First-principles data

Formula & Symmetry & System & Theory & Remark & Result & experimental value \\
\hline
CoPtAl2 & R3 & - & DFT (LDA) & doubtful: it includes the strain energy of another functional's geometry & formation energy -0.77 eV per atom & - \\
GaNi6Si & P4/mmm & - & vdW-DF-cx & - & density of states within about 0.2 eV of the Fermi level 1.018 states/eV per atom; spin polarisation near the Fermi level -12.66 %; largest spin moment on one atom 0.083 μB & - \\
β-cristobalite-type GeO2 & I-42d & +2% biaxial strain in the (001) plane & DFT (r2SCAN) & - & lowest optical phonon at the zone centre (negative if imaginary) 148.2 cm⁻¹; mean lattice thermal conductivity at 300 K 10.91 W/(m K); lattice thermal conductivity across the c axis at 300 K 12.67 W/(m K); lattice thermal conductivity along the c axis at 300 K 7.400 W/(m K); mean lattice thermal conductivity at 300 K with a single isotope of each element 11.05 W/(m K) & GeO2 (P42/mnm): thermal conductivity = 52.9 W/(m K) (film, 1100 nm, along c, 300 K, time-domain thermoreflectance) \\
monoclinic KZnPuO$_{5}$ & C2/c & - & r2SCAN shifted to the HSE06 gap & - & computed onset above band gap 0.16 eV; onset of direct absorption at 10 per μm 3.10 eV; direct absorption at 589 nm 0.00 per μm; efficiency of an ideal solar cell 0.5 μm thick by direct absorption 5.6 % & - \\
monoclinic NbCo$_{2}$B & P2$_{1}$/c & (001) facet, top layer Nb, then B & DFT (r2SCAN) & - & outer atoms move out from slab middle (Nb) -0.20 Å & - \\
monoclinic Ca$_{2}$Rh$_{2}$Sn$_{3}$ & C2/m & - & DFT (r2SCAN) & - & nearest neighbours (Rh–Sn) 2.68 Å; nearest neighbours (Ca–Rh) 2.94 Å & - \\
monoclinic Sr$_{2}$AuRhO$_{6}$ & C2/m & - & DFT (r2SCAN) & - & elastic constant (C46) 1.7 GPa & - \\
SrGeO3 & P212121 & - & DFT (r2SCAN) & - & mean Bader basin volume (Sr) 17.6 Å³; mean Bader basin volume (Ge) 7.8 Å³; mean Bader basin volume (O) 16.5 Å³ & - \\